Simulation summary

## In3AlAs4 (space group P-4m2)
PET-OMAD-S (machine-learned potential) results
average volume per atom: 26.8 Å^3/atom

## TlTh2Te6 (space group Amm2)
r2SCAN+rVV10 results
magnetization M: 0.00 Bohr magnetons per atom

## cubic barium fluoride (space group Fm-3m)
GLLB-SC results
theoretical smallest direct gap: 12.82 eV
lab value: smallest direct gap = 11.0 eV (far-UV reflectance)

## Li2CrOF4 (space group Cmcm)
PBE+U results
maximum local spin moment: 2.390 Bohr magnetons

## Ag on Ag(100), at 285 K and 0.1 ML/s
DFT (PBE) results
E_diff (terrace): 0.434 eV
step-down barrier E_down: 0.500 eV

## zinc-blende aluminum antimonide, under 2 GPa pressure
DFT (PBEsol) results
average volume per atom: 28.3 Å^3/atom
lab value: AlSb (F-43m) at ambient pressure: volume = 28.86 Å³/atom (diffraction)

## BeHgZnTe3 (space group P3m1)
DFT (PBE) results
average volume per atom: 29.3 Å^3/atom

## B2 cobalt aluminide, uniaxial [110] strain of +2.25%, laterally clamped
BLYP results
electronic density of states near the Fermi level (within about 0.2 eV): 0.486 states/eV per atom
isotropically averaged Drude plasma energy: 3.915 eV
ρ × λ (directional average): 17.15 10⁻¹⁶ Ω m²
elastic strain energy: 5.393 meV atom⁻¹
uniaxial stress (tension positive): 6.277 GPa

## PtSe (space group P42/m)
GFN1-xTB (tight binding) results
theoretical electronic band gap: 0.00 eV

## Na2MgSiS4 (space group I-4)
r2SCAN+rVV10 results
magnetization M: 0.00 Bohr magnetons per atom

## VMo11 (space group Immm)
DFT (r2SCAN) results
magnetization M: 0.00 Bohr magnetons per atom

## rock-salt sodium chloride (space group Fm-3m), -0.75% equibiaxial strain in (001)
optB88-vdW results
elastic strain energy: 0.836 meV atom⁻¹
mean in-plane stress σ∥ (positive = tensile): -0.551 GPa

## MgZnTe2 (space group F-43m)
DFT (r2SCAN) results
crystal density: 4.60 g/cm3
decomposition energy ΔEd (compound minus competing phases): 23 meV atom⁻¹
crystal binding energy relative to isolated atoms: 2.72 eV atom⁻¹

## LiSb5S8 (space group P-1)
r2SCAN+rVV10 results
remark: without LO-TO splitting
ω_max(Γ): 391 1/cm

## AgCuAl2 (space group R3m)
EAM (force field) results
remark: doubtful: it relaxed to a cell whose proportions differ from the given one's by over 8%
lowest optical phonon frequency at Γ (imaginary shown as negative): 71.28 1/cm

## NaMgFe2O4 (space group R-3m)
DFT (r2SCAN) results
E_form: -1.94 eV atom⁻¹